DFT results

We ran r²SCAN+U on Ba3Fe2O8 in C2/m and found that its elastic constant C11 is 110 GPa, its elastic constant C12 is 50.8 GPa, its elastic constant C13 is 62.3 GPa, its elastic constant C22 is 100 GPa, its elastic constant C23 is 58.8 GPa and its elastic constant C33 is 136 GPa.

When B19 MoIr in Pmma ([001] axis strained uniaxially by -2%) is calculated with DFT-r2SCAN, the mean atomic volume is 14.6 A^3/atom. In the lab, unstrained MoIr (Pmma) shows a volume of 14.64 Å³/atom (diffraction).

We ran r²SCAN+rVV10 on monoclinic Y6Ge2SiTe3 in C2/m and found that its ε′(633 nm) is 6.0 and its ε2 at 633 nm is 11.

When tetragonal Hf2Ni2InBi in I-42d (T/K = 300) is calculated with DFT-r2SCAN, the κph is 13 W/mK, the lattice thermal conductivity κl in the absence of isotopic disorder is 13 W/mK, the phonon thermal conductivity for a grain size of 100 nm is 7.0 W/mK, the phonon thermal diffusivity Dph is 6.2 mm²/s, the volumetric heat capacity at constant volume is 2.04 MJ/(m³ K) and the mode-heat-capacity-weighted average anharmonic linewidth as a percentage of frequency is 0.67.

We ran DFT-r2SCAN on the (110) surface of TaW3 in Immm and found that its E_vac − EF is 4.40 eV.

When monoclinic CoNi2As4 in C2/m is calculated with DFT-r2SCAN, the reflectance trough wavelength is 450 nm and the R at the reflectance dip is 52 %.

We ran SCAN on cubic CuSi2 in Fm-3m and found that its D(E) averaged from about 0.2 eV below to about 0.2 eV above EF is 0.336 states/eV per atom and its Fermi velocity averaged over the Fermi surface is 11.53 10⁵ m/s.

When rhombohedral LiNiC2O6 in R-3 is calculated with PET-OMat-S (machine-learned potential), the bulk modulus is 57 GPa.

When trigonal RbLiPdCl6 in P312 is calculated with r²SCAN+rVV10, the electric field gradient Vzz at Rb is -4.13 ×10²¹ V/m², the Rb quadrupolar asymmetry parameter ηQ is 0.00, the magnitude of the Rb quadrupole coupling constant is 13.3 MHz, the highest Rb NQR frequency is 6.66 MHz, the electric field gradient Vzz at Li is 0.025 ×10²¹ V/m² and the Li quadrupolar asymmetry parameter ηQ is 0.00.

We ran DFT-r2SCAN on tetragonal YScAu4 in P4/mmm and found that its L* is 77, its a* value is 1, its CIELAB b* (+ yellow, − blue) is 5 and its CIELAB chroma C* is 5.

We ran DFT-HSE06 on Cd on Ga's site next to a vacancy of Ga in wurtzite GaN in P63mc (remark: Cd_Ga–v_Ga(0) can rearrange into a lower defect; the host may rearrange around Cd_Ga–v_Ga(0); Cd_Ga–v_Ga can rearrange into a lower defect) and found that its pairing energy for Cd_Ga (q = -1) + V_Ga (q = +1) → (Cd_Ga-V_Ga) (q = 0) (energy cost of separating the pair) is 1.07 eV.

We ran r²SCAN+rVV10 on Sr2ZnAs2 in Cmc21 and found that its conduction-band density-of-states effective mass is 0.16 m₀, its conduction-band effective DOS at room temperature is 1.5e+18 cm^-3, its ΔE to next CB is 0.80 eV, its hole effective mass is 0.42 m₀, its hole DOS effective mass is 0.53 m₀ and its valence band effective density of states Nv at room temperature is 9.8e+18 cm^-3.